compound	space group	case	functional	remark	static relative permittivity	observed
BaYAgSSe2	Cmcm, no. 63	-	r2SCAN meta-GGA	-	15	-
BiMg2VO6 (bismuth magnesium vanadium oxide)	Cmcm, no. 63	-	r2SCAN meta-GGA	has imaginary modes	13	-
ZnAl3As3S	Pmn2_1, no. 31	-	HSEsol	-	10	-
Cs2Li4Br5Cl	I-42m, no. 121	+3.6% shear deformation between [100] and [001]	r2SCAN meta-GGA	-	6	-
K2Si4O9	P63/m	-	r2SCAN meta-GGA	-	7	-
ScIn2YN4	C2/m	-	GGA-PBEsol	-	49	-
NaVTeO5	P2_1/c, no. 14	-	r2SCAN meta-GGA	-	13	-
CuInHfS3 (copper indium hafnium sulfide)	Cmcm, no. 63	-	r2SCAN meta-GGA	-	62	-
BeO	P42/mnm	+4.5% uniaxial strain along [100]	r²SCAN+D3(BJ)	-	7	unstrained BeO (P63mc): static permittivity = 7.35 (293 K, dielectric measurement at 2 MHz)
ZnO (zinc oxide)	-	-	HSE06 hybrid DFT	-	8	static permittivity = 8.5 (300 K)
double perovskite Sr2YNbO6	-	-	r2SCAN meta-GGA	-	31	static permittivity = 32 (ceramic, microwave frequency)
KAlSeTe	I2_12_12_1, no. 24	uniaxial strain ε = +2.4% along [010]	GGA-PBEsol	-	10	-
InGa2Al2P5	I-4m2	-1.5% biaxial strain in the (001) plane	GGA-PBEsol	doubtful	12	-
Pd2SnO6 (palladium tin oxide)	C2/m, no. 12	-	r²SCAN and r²SCAN+rVV10	-	12	-
Ca2HoTaO6 (calcium holmium tantalum oxide)	P2_1/c, no. 14	-	r²SCANh	-	30	Ca(Ho0.5Ta0.5)O3 (alloy, perovskite, P21/c): static permittivity = 28 (ceramic, microwave frequency)
CoAsS	P2_13, no. 198	-	r2SCAN meta-GGA	-	23	-
K6Si2O7	P2_1/c, no. 14	-	r2SCAN meta-GGA	-	7	-
Cs2LiY(BH4)6	Fm-3, no. 202	-	r2SCAN meta-GGA	-	11	-
ScGaAl2N4 (scandium gallium aluminum nitride)	Cmmm, no. 65	-	GGA-PBEsol	-	32	-
Li2SiS3	Cmc2_1, no. 36	pressurized to 2 GPa	r2SCAN meta-GGA	-	6	-
LiLa2C3O9F	P-6m2, no. 187	-	r2SCAN meta-GGA	-	21	-
elpasolite Cs2NaTbCl6	-	-	r²SCAN and r²SCAN+rVV10	-	8	-
Ba2AlTaO6 (barium aluminum tantalum oxide)	Fm-3m, no. 225	-	r²SCAN+D3(BJ)-ATM	-	23	-
MgZn5O6 (magnesium zinc oxide)	P-3m1, no. 164	pressurized to 3 GPa	GGA-PBEsol	-	21	-